Calculated properties

| compound | symmetry | case | method | remark | result | measured |
|---|---|---|---|---|---|---|
| CuIn0.733Rh0.267O2 | R-3m, #166 | random-alloy phase | HSE06 | - | calculated band gap with spin-orbit coupling 2.07 eV; least direct gap at the points calculated 2.82 eV; calculated gap bowing 0.89 eV | - |
| La3FeBi | R3m | - | r2SCAN+rVV10 | - | calculated band gap with spin-orbit coupling 0.00 eV | - |
| NbScSb | I4/mmm, #139 | - | r2SCAN | - | states at the Fermi level 0.59 per eV per atom | - |
| RaTlBi | P3m1 | - | HSE06 | - | calculated least direct gap 1.00 eV; calculated band gap with spin-orbit coupling 0.19 eV; calculated least direct gap with spin-orbit coupling 0.28 eV | - |
| rutile tin dioxide | - | external pressure of 4.5 GPa | AM05 | - | volume 12.0 Å³ per atom | SnO2 (P42/mnm) at ambient pressure: volume = 11.91 Å³/atom (diffraction) |
| ordered BaAu2Ge1.5Si0.5 | P-4m2, #115 | - | r2SCAN | - | mean Bader charge (Ba) 1.31 e; mean Bader charge (Au) -0.81 e; mean Bader charge (Ge) 0.11 e; mean Bader charge (Si) 0.29 e | - |
| C6H6CuN5 | Pmmn | - | r2SCAN+rVV10 | - | mean on site force constant (Cu) 95 N/m; mean on site force constant (C) 879 N/m; mean on site force constant (N) 646 N/m; mean on site force constant (H) 221 N/m | - |
| SnAlAg14 | Amm2, #38 | - | r2SCAN | - | states at the Fermi level per eV per atom of its element (Ag 4d) 0.037; states at the Fermi level per eV per atom of its element (Al 3p) 0.39; states at the Fermi level per eV per atom of its element (Sn 5s) 0.094; states at the Fermi level per eV per atom of its element (Sn 5p) 0.39 | - |
| Mn3Rb2S4 | Ibam, #72 | - | r2SCAN+rVV10 | - | quadrupole coupling size (S) 4.35 MHz; highest NQR line (S) 2.20 MHz | - |
| AlFe6Ge | Cmmm, #65 | - | r2SCAN | - | states at the Fermi level per eV per atom of its element (Fe 3d) 0.37; states at the Fermi level per eV per atom of its element (Al 3p) 0.23; states at the Fermi level per eV per atom of its element (Ge 4s) 0.020; states at the Fermi level per eV per atom of its element (Ge 4p) 0.39 | - |
| Au3TlO6 | C2/m, #12 | isolated sheet, number of layers: 1 | rVV10 | - | surface electron affinity 5.21 eV | - |
| In3Zn | P4/mmm, #123 | - | r2SCAN | - | volume 23.3 Å³ per atom | - |
| ZrCoAs | F-43m | -2.4% biaxial strain in the (001) plane | LDA | - | volume 15.1 Å³ per atom | - |
| Pt3SnS8 | C2/m, #12 | (100) in-plane biaxial strain of -1.2% | LDA | - | mean electron mass 0.40 electron masses | - |
| TlHg2F | Pmmn, #59 | - | r2SCAN+rVV10 | - | cohesive energy 2.07 eV/atom; density 10.47 g/cm³; formation energy with spin-orbit coupling -0.823 eV/atom | - |
| Ba2CuAs2O8 | P-1, #2 | - | r2SCAN+U | - | Neel temperature 1.1 K; mean field temperature 1.9 K; Curie Weiss temperature -1.7 K; magnon bandwidth 1.0 meV; fastest magnon speed 0.67 km/s; slowest magnon speed 0.30 km/s | - |
| Ga3Pd2Ba2 | C2/m, #12 | - | r2SCAN | - | elastic constant (C46) 3.1 GPa | - |
| C14H10F6N6 | C2/c | - | r2SCAN + SOC | - | r2SCAN gap with the coupling 3.43 eV | - |
| Al4Pd3NiLa2 | P-4m2, #115 | - | r2SCAN | - | interband ε2 (3 eV) 6.7; interband ε2 (5 eV) 5.7 | - |
| L12 scandium trialuminide(100) surface | - | - | r2SCAN | - | surface energy 1.44 J/m² | - |
| Zn4InGaO7 | P63/mmc | - | HSE06 | - | calculated band gap 2.79 eV | Zn4InGaO7 (amorphous): optical gap = 2.85 eV (298 K, nominal target composition, film Zn content differs, Tauc plot) |
| CuAs2O6 | P42/mnm, #136 | - | HSE06 | - | sizes of the largest moments within atomic spheres (Cu) 0.79 μB | - |
| ordered CaZr0.5Ti0.5SiO5 | P-1, #2 | absolute temperature 300 K | r2SCAN | - | lattice thermal conductivity within one 100 nm grain (a) 2.7 W/(m K); lattice thermal conductivity within one 100 nm grain (b) 3.0 W/(m K); lattice thermal conductivity within one 100 nm grain (c) 2.5 W/(m K) | - |
| monoclinic cesium tin chloride(001) surface | P21/c, #14 | 23.0 Å thick film | HSE06 | - | calculated smallest direct gap 3.430 eV | CsSnCl3 (P21/c): optical gap = 3.33 eV (at room temperature, by UV-visible absorption spectroscopy, on a powder) |
| a-Zr0.56Hf0.37La0.07OxNy (N/(N+O) = 0.35) | - | - | r2SCAN | a learned potential made the glass | static dielectric constant 25.106 | - |
| BaAu5 | P6/mmm | neutral Ba vacancy, Ba-rich | r2SCAN | - | unrelaxed formation energy 3.49 eV | - |
| Rh3Tl2NaF12 | R-3m, #166 | - | r2SCAN | - | volume 15.5 Å³ per atom | - |
| Cu2Zn2O3 | P63/mmc | - | r2SCAN | the magnetic order is undecided | largest atomic moment 0.10 μB; magnetisation 0.05 T; size of the spin polarisation at Fermi level 79 % | - |
| Ra2MnPuO6 | Fm-3m | - | r2SCAN+U | - | field gradient Vzz (O) 7.63 ×10²¹ V/m²; field gradient's asymmetry (O) 0.00; quadrupole coupling size (O) 4.72 MHz; highest NQR line (O) 1.42 MHz | - |
| Ni3CuSe6 | R3, #146 | - | r2SCAN | - | field gradient Vzz (Cu) -0.29 ×10²¹ V/m²; field gradient's asymmetry (Cu) 0.00; quadrupole coupling size (Cu) 1.52 MHz; highest NQR line (Cu) 0.761 MHz | - |
| Na4Ge2S5 | P-1 | - | HSE06 | - | calculated least direct gap 3.43 eV; calculated band gap with spin-orbit coupling 3.32 eV | - |
| GaNi4Ge3 | Cm, #8 | - | r2SCAN | - | interband ε2 (3 eV) 12; interband ε2 (5 eV) 13 | - |